First-principles data

Crystal & Symmetry & System & Theory & Remark & Result & experiment \\
\hline
yttrium(III) oxide & P21/m & - & DFT (r2SCAN) & - & bulk modulus divided by modulus of rigidity 2.94; vl 6.33 km s⁻¹; shear wave velocity 3.06 km s⁻¹; mean sound velocity vm 3.44 km s⁻¹; characteristic Debye temperature Θ 428 K; minimum phonon thermal conductivity 1.2 W/m·K & Y2O3 (Ia-3): longitudinal speed of sound = 6.88 km/s (at room temperature, by a pulse-echo method, on a polycrystal), transverse speed of sound = 3.712 km/s (polycrystal, 99.7% dense, ultrasonic); Y2O3 (bixbyite, Ia-3): Debye temperature = 460 K \\
(100)-oriented Ta2Pt3S8 surface & Pbam & outermost layer S, subsurface Pt, S, S, Ta and S & DFT (r2SCAN) & - & surface energy per unit area 0.22 J m⁻² & - \\
(101)-oriented Ra4Hf3TiO12 surface & P4/mmm & - & DFT (r2SCAN) & perhaps lowered by a distortion & surface energy per unit area 1.28 J m⁻² & - \\
NaLaGa4S8 & Fddd & gallium-on-lanthanum antisite defect, site 8b, x/a = 0.12, y/b = 0.12, z/c = 0.62 & r2SCAN with HSE06 band edges & further charges may be stable & zero-phonon line for hole capture in charge state -1 1.77 eV; Franck–Condon relaxation energy on hole trapping by the -1 charge state 0.76 eV; mean phonon energy ħω for hole capture at q = -1 18 meV; lower limit of the Huang-Rhys parameter for hole capture at q = -1 42.7; ΔEb (classical, nonradiative hole capture, q = -1) 0.34 eV; luminescence band maximum for radiative capture of a hole by the defect with charge -1 1.01 eV & - \\
Mg2HgZnSe4 & I-42m & aluminum dopant on a magnesium site, growth conditions giving the lowest defect formation energy & r2SCAN+rVV10 with HSE06 band edges & - & defect formation energy ΔHD,q (q = +1, EF = EV) -1.28 eV; defect formation energy ΔHD,q (q = 0, EF = EV) 0.83 eV & - \\
Sr6ScCr(BO3)6 & R-3 & - & r2SCAN+U & - & total magnetic moment per atom 0.09 μ_B/atom & - \\
(21-30)-oriented Mg4Zn2As2Te3 surface & P63/mmc & - & r2SCAN+rVV10 & - & surface energy per unit area 0.68 J m⁻² & - \\
Na3Eu3AlP4 & P63mc & - & DFT (r2SCAN) & - & Al–P nearest-neighbor distance 2.39 Å; Na–P nearest-neighbor distance 2.85 Å; Eu–P nearest-neighbor distance 3.03 Å & - \\
Ag2SiTe3 & Cmc21 & - & r2SCAN+rVV10 & - & electron m* (∥ c) 0.24 m0; electron effective mass along [100] 0.37 m0; electron effective mass along the b axis 0.53 m0 & - \\
(111)-oriented SmRh3C surface & Pm-3m & outermost layer a half-occupied layer of C, subsurface SmRh3 & DFT (r2SCAN) & - & electron work function 4.26 eV & - \\
Zr2BS & R-3m & - & DFT (r2SCAN) & - & square root of the Fermi-surface average of v_F² 7.08 10⁵ m/s; plasma frequency along the a axis 5.67 eV; ωp (E ∥ b) 5.67 eV; plasma frequency along the c axis 2.91 eV & - \\
diammonium hexafluorotitanate & P-3m1 & - & hybrid DFT (HSE06) & - & calculated band gap 7.19 eV & - \\
CuGaTe2 & P3m1 & holes & r2SCAN+SOC & The undoped crystal's own electrons and holes change the coefficient by 10 μV/K or more up to 10²⁰ per cm³ at 300 K, up to 10²¹ at 600 K and up to 10²¹ at 900 K, and the second set's often at heavier doping and lower temperature too. Those values, of which some even have their sign reversed, hang on the overlap, and on giving electrons and holes the same relaxation time. r2SCAN can close a real gap & S at carrier concentration 1e+18 cm⁻³ and T = 600 K -72 uV/K; S at carrier concentration 1e+19 cm⁻³ and T = 600 K -70 uV/K; S at carrier concentration 1e+20 cm⁻³ and T = 600 K -58 uV/K; S at carrier concentration 1e+21 cm⁻³ and T = 600 K 50 uV/K & - \\
amorphous Co59B35Sc6 & - & - & DFT (r2SCAN) & a learned potential made the glass; this method failed its lab check & κ_lat at T = 300 K 0.83 W/m·K & - \\
MgBeO2 & I-42d & - & hybrid DFT (HSE06) & - & average volume per atom 9.0 Å3/atom & - \\
Sr2Mg2ZnIn3Si4 & Cm & - & hybrid DFT (HSE06) & - & calculated band gap 0.00 eV & - \\